First-principles data

Q: What does r2SCAN+rVV10 give for CsRb2PtGe4 (Pmmn)?
A: The ΔHf is -0.31 eV/atom.

Q: What does r2SCAN give for Ca2PtAu (Fm-3m)?
A: The calculated density is 8.86 g/cm^3, the signed distance to the hull of all other phases (positive above) is 23 meV/atom, the cohesion energy is 4.21 eV/atom and the Fermi-level density of states is 0.51 per eV per atom.

Q: What does HSE06 give for AgAl₃Te₅ (P2₁, no. 4)?
A: The calculated direct gap Eg^dir is 2.21 eV.

Task: estimate the r2SCAN result for B2 AuZn (Pm-3m) (at 20 GPa).
Answer: D(E) averaged from about 0.2 eV below to about 0.2 eV above EF 0.213 states/eV per atom, avg. Fermi velocity vF 15.52 10⁵ m/s, direction-averaged ωp 10.07 eV and ρ × λ (directional average) 7.771 10⁻¹⁶ Ω m²

Task: estimate the PBE result for CaRhBeSi₂ (P4/nmm, no. 129).
Answer: calculated density 4.34 g/cm^3, signed distance to the hull of all other phases (positive above) 56 meV/atom, cohesion energy 4.66 eV/atom and Fermi-level density of states 0.33 per eV per atom

Q: What does PBE+D3(BJ) give for a sheet of γ-GaSe (R3m) (1 layer)?
A: The cleavage energy Ecl is 0.30 J/m².

Task: estimate the r2SCAN+rVV10 result for CuHg2S2I (Cmc21).
Answer: calculated density 7.00 g/cm^3, signed distance to the hull of all other phases (positive above) 29 meV/atom and cohesion energy 2.45 eV/atom
In the lab, CuHg2S2I (orthorhombic) shows a density of 6.89 g/cm³ (calculated from X-ray cell).

Task: estimate the PBEsol result for rock-salt SnAs (at p = 1.5 GPa) (remark: doubtful).
Answer: EPC constant λ 0.428
In the lab, SnAs (Fm-3m) at ambient pressure shows an electron–phonon coupling constant of 0.66 (single crystal, by McMillan's formula, inverted McMillan equation from Tc and calorimetric Debye temperature).

Q: What does HSE06 give for LaAgO₃ (Pnma, no. 62)?
A: The calculated direct gap Eg^dir is 1.73 eV.

Task: estimate the HSE06 result for Bi₂SnSe₄ (R-3m, no. 166).
Answer: calculated direct gap Eg^dir 0.74 eV

Task: estimate the r2SCAN result for YPtSi (P6₃/mmc, no. 194).
Answer: magnetic moment 0.00 μB per atom

Task: estimate the r2SCAN result for SiP₂O₇ (P2₁/c, no. 14).
Answer: magnetic moment 0.00 μB per atom

Q: What does AM05 give for α-Sn (Fd-3m, no. 227) (-2.4% strain along the [110] axis, no transverse cell relaxation)?
A: The D(E) averaged from about 0.2 eV below to about 0.2 eV above EF is 0.060 states/eV per atom, the ΔE vs. the undeformed cell is 4.509 meV/atom and the uniaxial normal stress (compression negative) is -1.735 GPa.

Q: What does PBEsol give for Ga₃P₂As (I-4m2, no. 119) (remark: doubtful: it includes the strain energy of another functional's geometry)?
A: The ΔHf is -0.36 eV/atom.

Task: estimate the r2SCAN result for YAl (Pm-3m).
Answer: ΔHf -0.44 eV/atom

Q: What does RPBE against the same mixture give for NaMg₂Pd₂Pt (P4/mmm, no. 123) (compare: mixture)?
A: The RPBE reaction energy for formation from the competing phases is 31 meV/atom.

Q: What does PET-MAD-S 1.6 (machine-learned potential) give for W₂RuAl₅ (P4/mmm, no. 123)?
A: The min. optical phonon freq. at Γ (imag. as negative) is 47.77 cm⁻¹.

Q: What does PBE+D3(BJ) give for cristobalite-type BPO₄ (at p = 1.5 GPa)?
A: The cell volume per atom is 10.2 Å³ per atom.
Experimentally, BPO4 (I-4) at ambient pressure has a volume of 10.38 Å³/atom (diffraction).

Task: estimate the PBEsol with the coupling to phonons result for CaC (C2/m, no. 12).
Answer: Sommerfeld constant γ 3.40 mJ/(mol K²)

Q: What does r2SCAN+rVV10 give for B₂O₃ (P3₁21, no. 152)?
A: The calculated density is 1.24 g/cm^3, the signed distance to the hull of all other phases (positive above) is 76 meV/atom and the cohesion energy is 6.74 eV/atom.
Experiment gives B2O3 (amorphous) a density of 1.84 g/cm³ (glass, relative density). Experiment gives B2O3 (phase not stated) a cohesive energy of 6.4943 eV per atom (single crystal, 0 K).

Task: estimate the r2SCAN result for Cs₂GeF₆ (Fm-3m, no. 225).
Answer: ΔHf -3.02 eV/atom

Q: What does PBE+D3(BJ) give for a 2D form of 1T-PtSe₂ (P-3m1, no. 164) (N = 2 layers)?
A: The cleavage energy Ecl is 0.72 J/m².

Task: estimate the r2SCAN+rVV10 result for BaIrF (R-3m).
Answer: cell volume per atom 22.5 Å³ per atom

Task: estimate the r2SCAN result for NiMo (Pm-3m, no. 221) (remark: doubtful: the cell is unstable against strain in DFT).
Answer: elastic tensor component C11 117.9 GPa, elastic tensor component C12 318.0 GPa and elastic tensor component C44 74.58 GPa